First-principles data

## Sc2PdSb2 (space group R3m), compare: mixture
BEEF-vdW against the same mixture relaxed again results
BEEF-vdW energy relative to the mixture of competing phases: 55 meV per atom

## ordered Cs0.75Rb0.25O2 (space group I-42m)
r2SCAN results
average volume per atom: 24.3 A^3/atom

## orthorhombic langbeinite-type K2Cd2(SO4)3
HSE06 results
calculated direct gap Eg^dir: 5.90 eV
calculated SOC-corrected band gap: 5.90 eV

## zincblende InSb, under biaxial strain of -0.8% in the (110) plane
r2SCAN results
average volume per atom: 34.9 A^3/atom
measured: unstrained InSb (F-43m): volume = 33.98 Å³/atom (diffraction)

## CoPd2Pt (space group P4/mmm)
r2SCAN results
Co 3d projected DOS at the Fermi level (states/eV per Co atom): 1.33
Pd 4d projected DOS at the Fermi level (states/eV per Pd atom): 0.52
Pt 5d projected DOS at the Fermi level (states/eV per Pt atom): 0.81

## YAsO3 (space group R3m)
r2SCAN results
maximum squared thickness-shear coupling factor: 9.8 %
maximum effective transverse piezoelectric coefficient e31,f: 0.52 C/m2
highest piezoelectric harvester figure of merit: 4.1 GPa

## Y8As3PS4 (space group R-3m)
r2SCAN results
average volume per atom: 22.7 A^3/atom

## Y6Al2N (space group Fm-3m), (111) slab, 21.9 Å thick film
PBEsol results
vacuum work function: 3.56 eV

## SrNdCuSe3 (space group Cmcm)
HSE06 results
remark: 4f levels left out
calculated direct gap Eg^dir: 2.04 eV

## SrBiCuS3 (space group Pnma)
r2SCAN results
average electron effective mass: 0.88 m_e

## P6_3/mmc AuSn(0001)/I-42d AgGaTe2(101) stack
r²SCAN+rVV10 results
remark: this method failed a lab check: work of separation
W_sep: 0.758 J m⁻²

## SrAg2PbS4 (space group I-42m)
PET-OMat-S (machine-learned potential) results
average volume per atom: 24.4 A^3/atom

## Rb2CrO4 (space group Pnma), electrons
HSE06 + spin-orbit coupling results
remark: The electrons are so heavy that they may hop rather than move in bands, which the calculation assumes
absolute Seebeck coefficient S(T = 900 K) at doping level N = 1e+18 cm⁻³: -831 μV/K
absolute Seebeck coefficient S(T = 900 K) at doping level N = 1e+19 cm⁻³: -633 μV/K
absolute Seebeck coefficient S(T = 900 K) at doping level N = 1e+20 cm⁻³: -434 μV/K
absolute Seebeck coefficient S(T = 900 K) at doping level N = 1e+21 cm⁻³: -235 μV/K

## Rb2LiAlBi2 (space group Ibam), electrons
HSE06 + spin-orbit coupling results
absolute Seebeck coefficient S(T = 900 K) at doping level N = 1e+18 cm⁻³: -239 μV/K
absolute Seebeck coefficient S(T = 900 K) at doping level N = 1e+19 cm⁻³: -360 μV/K
absolute Seebeck coefficient S(T = 900 K) at doping level N = 1e+20 cm⁻³: -250 μV/K
absolute Seebeck coefficient S(T = 900 K) at doping level N = 1e+21 cm⁻³: -136 μV/K

## RbHgScTe3 (space group Cmcm)
r²SCAN+rVV10 results
Rb-site Vzz: 1.31 ×10²¹ V/m²
quadrupole asymmetry parameter for rubidium: 0.06
magnitude of the Rb quadrupole coupling constant: 4.24 MHz
highest ν_NQR(Rb): 2.12 MHz
Sc-site Vzz: 2.56 ×10²¹ V/m²
quadrupole asymmetry parameter for scandium: 0.21

## Mn2IrGa (space group P4/mmm)
r2SCAN results
L*: 77
color coordinate a*: 1
CIE 1976 b* coordinate: 2
colour coordinate C* (CIELAB): 2

## RuPt (space group Pmmn)
r2SCAN results
resistivity–mean free path product along the worst axis: 9.54 ×10⁻¹⁶ Ω m²

## α-AlF3 (space group R-3c), interstitial Fe
r²SCAN with HSE06 band edges results
number of unpaired electrons (q = +3): 5
number of unpaired electrons (q = +2): 4
number of unpaired electrons (q = +1): 3
number of unpaired electrons (q = -1): 3

## Cmcm Ca3VN3(010) contacted by P6_3/mmc C(0001)
r²SCAN+rVV10 with HSE06 band edges results
remark: this method failed a lab check: a barrier's change between two metals on one substrate
ΦBn: 1.39 eV
ΦBp: 0.514 eV

## CsBaCrCl6 (space group P312)
r²SCAN+U+rVV10 results
onset of opposite-spin states below the top of the valence band: 0.15 eV
absolute difference between majority- and minority-spin CBM energies: 1.34 eV

## Li3PrP2 (space group P-3m1)
r2SCAN results
5d-projected electron count per Pr site in the occupied bands: 2.0
3p-projected electron count per P site in the occupied bands: 4.4
centre of gravity of the occupied P 3p states with respect to the top of the valence band: -2.07 eV

## TiCuAuAl (space group F-43m)
r2SCAN results
NN Au–Al separation: 2.69 Å
NN Ti–Cu separation: 2.69 Å

## Y6MgTe8 (space group Fm-3m)
r²SCAN+rVV10 results
imaginary dielectric function ε2 (interband only) at 0.5 eV: 2.3
imaginary dielectric function ε2 (interband only) at 0.75 eV: 1.3
imaginary dielectric function ε2 (interband only) at 1 eV: 3.0
imaginary dielectric function ε2 (interband only) at 1.25 eV: 5.0
imaginary dielectric function ε2 (interband only) at 1.5 eV: 2.8
imaginary dielectric function ε2 (interband only) at 2 eV: 1.4

## BaTiS3 (space group P2_1/m)
r²SCAN+rVV10 shifted to the HSE06 gap results
refractive index n (λ → ∞): 2.65
ion-clamped dielectric constant: 7.00
real part of the complex refractive index at 589 nm: 3.24
long-wavelength birefringence: 0.351
optical anisotropy Δn (589 nm): 1.230
E_onset (direct absorption, α = 1/μm): 1.97 eV
measured: BaTiS3 (P63/mmc): refractive index = 2.61 (in the basal plane, polarised FTIR with ellipsometry); BaTiS3 (hexagonal, P63cm): size of the birefringence = 0.76 (single crystal, maximum value)